Computed values

formula; symmetry; system; theory; remark; result; lab value
Sn2CaS5; P-1; -; r2SCAN+rVV10; -; "NN Sn–S separation 2.38 Å; NN Ca–S separation 2.82 Å"; -
RuTm3; Pnma; -; DFT (r2SCAN); -; "modulus of rigidity (G) 32.8 GPa; Young modulus 85.2 GPa; ν 0.30; ρ 10.1 g cm⁻³; hydrostatic bulk modulus 69.6 GPa; Ranganathan–Ostoja-Starzewski anisotropy index 0.21"; -
Zn2HgBeS3Se; Cm; -; hybrid DFT (HSE06); -; mean atomic volume 21 Å³/atom; -
trigallium heptachloride; Pna21; -; r2SCAN+rVV10; -; ΔHf -1.3 eV atom⁻¹; -
Cu3Al4Co; P3m1; -; EAM (force field); doubtful: it relaxed to a cell whose proportions differ from the given one's by over 8%; "c44 23.56 GPa; Poisson's ratio (Hill) 0.356; longitudinal wave velocity of the polycrystalline aggregate 4.792 km s⁻¹; vt (polycrystal) 2.265 km s⁻¹; Debye temperature from elastic constants 313.5 K"; -
Ga2NiLi; Fm-3m; -; DFT (r2SCAN); -; bulk resistivity at room temperature 7 μΩ cm; -
GaAlB2N4; Amm2; -1.5% biaxial strain in the (001) plane; optB86b-vdW; -; mean atomic volume 8 Å³/atom; -
CdSr2BaBr8; P2/m; -; r2SCAN+rVV10; -; "Ba-site Vzz 7.19 ×10²¹ V/m²; Ba quadrupolar asymmetry parameter ηQ 0.47; size of the Ba NMR quadrupolar coupling CQ 41.0 MHz; frequency of the uppermost Ba NQR line 21.3 MHz; Sr-site Vzz 1.92 ×10²¹ V/m²; Sr quadrupolar asymmetry parameter ηQ 0.34"; -
Ba2HoNbO6; Fm-3m; holes; hybrid DFT (HSE06); -; "thermopower at 600 K for a doping level of 1e+18 cm⁻³ 816 uV/K; thermopower at 600 K for a doping level of 1e+19 cm⁻³ 618 uV/K; thermopower at 600 K for a doping level of 1e+20 cm⁻³ 420 uV/K; thermopower at 600 K for a doping level of 1e+21 cm⁻³ 223 uV/K"; -
lithium zinc nitride; F-43m; -; DFT (r2SCAN); -; mean atomic volume 10 Å³/atom; volume 9.67 Å³/atom (diffraction)
wurtzite ZnS; P63mc; interstitial H, in the growth that favours it most; r2SCAN with HSE06 band edges; -; "E_f(q = +1, EF = E_VBM) 0.40 eV; E_f(q = 0, EF = E_VBM) 2.99 eV; E_f(q = -1, EF = E_VBM) 4.70 eV"; -
CaMg2I6; C2/m; -; HSE06+D3; -; computed min. direct gap 4.583 eV; -
a-Si0.58Al0.16Ti0.15B0.11O1.86; -; -; r2SCAN+rVV10; "a learned potential made the glass; the cells have voids"; "mean Born effective charge of aluminum 2.73 e; mean Born effective charge of boron 2.27 e; mean Born effective charge of oxygen -1.71 e; mean Born effective charge of silicon 3.32 e; mean Born effective charge of titanium 3.82 e"; -
CuK2Sb; Cmcm; -; SOGGA; -; K0 20 GPa; -
SnGeSe3; R-3; -; DFT (LDA); -; mean atomic volume 24 Å³/atom; -
Sr2CaS3; Immm; -; r2SCAN with spin–orbit coupling; -; "valence-band spin-orbit splitting ΔSO 0.10 eV; valence-band spin splitting 0.00 meV; valence-band spin-splitting constant 0.00 eV Å; SOC-induced conduction-band spin splitting 0.00 meV; conduction-band spin-splitting coefficient α 0.00 eV Å"; -